DFT results

Sc4GaBiO [Cmcm] by DFT (r2SCAN) -> product of resistivity and electron mean free path along the least favourable axis 33.6 ×10⁻¹⁶ Ω m², current spin polarisation P 26 %
CaSn2Bi2 [Cmcm, No. 63], neutral tin-site vacancy (VSn) (site 1 of 2), 30 atoms per supercell, pure elements as reference by MS-B86bl (remark: doubtful: it includes the strain energy of another functional's geometry) -> E_f 0.8 eV
Zr2MoTc3 [P63/mmc, No. 194], spin-orbit: if heavy by r²SCAN with the coupling to phonons -> linear specific heat coefficient γel (r2SCAN, incl. any SOC correction) 40.29 mJ/(mol K²)
Mg6ThO8 [P4/nmm, No. 129] by r²SCAN+U -> calculated minimum direct band gap 4.37 eV
Pu2I2Cl3 [C2/m, No. 12] by r²SCAN+rVV10 -> E_above_hull 0.0 meV/atom, E_coh 4.13 eV per atom, theoretical density 7.20 g/cm3, ΔEf with SOC -2.019 eV per atom
Lu4S3O4 [Amm2, No. 38] by SevenNet-0+D3(BJ) (machine-learned potential) -> lowest Γ-point phonon frequency excluding acoustic modes (imaginary reported as negative) 62.25 cm^-1
CsRbGeSe3 [C2/m, No. 12] by r²SCAN+rVV10 -> Ge 4p PDOS per atom integrated over occupied states 2.3, Se 4p PDOS per atom integrated over occupied states 4.8, centroid of the occupied Se 4p PDOS (E_VBM = 0) -1.35 eV
Ru3AgCu4 [Cm, No. 8] by SevenNet-0 (machine-learned potential) -> lowest Γ-point phonon frequency excluding acoustic modes (imaginary reported as negative) -44.94 cm^-1
CdSe(110) [F-43m] on top of InGaAs2(100) [P-4m2] [zincblende (110)] by r²SCAN+rVV10 with dielectric-dependent hybrid r²SCAN band edges (remark: not checked against measurements) -> valence-band edge of CdSe above that of InGaAs2 -1.13 eV, conduction-band edge of CdSe above that of InGaAs2 0.04 eV
Ba2Bi2O2S3 [C2/m, No. 12] by r²SCAN+rVV10 -> E_above_hull 0.0 meV/atom, E_coh 4.48 eV per atom, theoretical density 6.20 g/cm3, ΔEf with SOC -1.680 eV per atom
BaPtGaSn2 [I4mm] by hybrid DFT (HSE06) -> average volume per atom 25 A^3/atom
cubic SrSnO3 by GW (G0W0 from r²SCAN) -> calculated bandgap energy 3.8 eV [lab value: SrSnO3 (Pnma): optical gap = 4.1 eV (roughly, an indirect gap, at an unstated temperature)]
La8Bi5Te [I-4, No. 82] by DFT (r2SCAN) -> net magnetic moment μ 0.3 μB/atom
Sr2SiS4 [P21/m, No. 11] by hybrid DFT (HSE06) -> ε∞ 4.25, frequency of the softest optical mode at the Brillouin-zone center -42 cm^-1, highest Γ-point phonon frequency including LO–TO splitting 583 cm^-1
Y2NiIr3Ga4 [P-4m2] by DFT (r2SCAN) -> Y 4d PDOS per atom integrated over occupied states 1.9, Y 4d-band center vs. EF (occupied states) -2.96 eV, Ni 3d PDOS per atom integrated over occupied states 8.8, Ni 3d-band center vs. EF (occupied states) -1.88 eV, Ir 5d PDOS per atom integrated over occupied states 8.1, Ir 5d-band center vs. EF (occupied states) -2.83 eV
C8H12Cu2O8P2 [P21/c, No. 14] by r²SCAN+rVV10 -> formation enthalpy -0.8 eV per atom